DFT results

cubic CoTaGe (P-43m)
functional: PBEsol+DMFT
γ: 1.332 mJ/(mol K²)

tetragonal Ti₄NO (I4₁md)
functional: PBEsol+DMFT
γ: 8.424 mJ/(mol K²)

tetragonal Co₂CaSiP (I4mm)
functional: PBEsol+DMFT
γ: 10.610 mJ/(mol K²)

orthorhombic IrMn₃Ti₂Hf₂ (Pmmm)
functional: PBEsol+DMFT
γ: 23.096 mJ/(mol K²)

tetragonal InFe₂Y₃ (P4/mmm)
functional: PBEsol+DMFT
γ: 62.16 mJ/(mol K²)

C15 Co₂Y, under biaxial strain of +1.6% in the (111) plane
functional: PBEsol+DMFT
γ: 12.675 mJ/(mol K²)
observed: unstrained Co2Y (Fd-3m): Sommerfeld coefficient 36.3 mJ/(mol K²)

CrWPt10 (I4/mmm)
functional: PBEsol+DMFT
γ: 46.68 mJ/(mol K²)

cubic Co₈N (Fm-3m)
functional: PBEsol+DMFT
γ: 158.94 mJ/(mol K²)

orthorhombic Co₂Mo (Immm)
functional: PBEsol+DMFT
γ: 18.771 mJ/(mol K²)

A15 IrV₃
functional: PBEsol+DMFT
γ: 7.596 mJ/(mol K²)

orthorhombic Al₄CdRhY₂ (Amm2)
functional: PBEsol+DMFT
γ: 7.088 mJ/(mol K²)

monoclinic ordered Co₅Si₀.₅Ge₀.₅ (C2/m)
functional: PBEsol+DMFT
γ: 63.24 mJ/(mol K²)

B2 VFe, under biaxial strain of -3% in the (001) plane
functional: PBEsol+DMFT
γ: 21.34 mJ/(mol K²)

VTi₃, (110) slab, about 11 Å thick, with hafnium in place of the outermost titanium
functional: PBEsol+DMFT
γ: 17.524 mJ/(mol K²)

monoclinic Bi₂RuO₆ (C2/m), under biaxial strain of -1.6% in the (100) plane
functional: PBEsol+DMFT
γ: 5.760 mJ/(mol K²)

orthorhombic MoNbV₂Te₈ (Pmm2)
functional: PBEsol+DMFT
γ: 57.49 mJ/(mol K²)

tetragonal RuCrTa₂ (P4/mmm)
functional: PBEsol+DMFT
γ: 4.036 mJ/(mol K²)

tetragonal NiLaAs₂ (P4/nmm), (100) surface, 7.9 Å thick layer
functional: PBEsol+DMFT
γ: 10.240 mJ/(mol K²)

tetragonal PdPtFeTa (I-4m2)
functional: PBEsol+DMFT
γ: 45.28 mJ/(mol K²)

rhombohedral Ga₄Pt₂CoCa (R-3m)
functional: PBEsol+DMFT
γ: 18.872 mJ/(mol K²)

rhombohedral Hf₂Cr₂C₃ (R3m)
functional: PBEsol+DMFT
γ: 5.467 mJ/(mol K²)

orthorhombic Pt₄NiRh₃Ag (Fmm2)
functional: PBEsol+DMFT
γ: 62.163 mJ/(mol K²)

rhombohedral Cu₂NiRh (R-3m)
functional: PBEsol+DMFT
γ: 22.304 mJ/(mol K²)

hexagonal CoTi₆S₂ (P-62m)
functional: PBEsol+DMFT
γ: 17.604 mJ/(mol K²)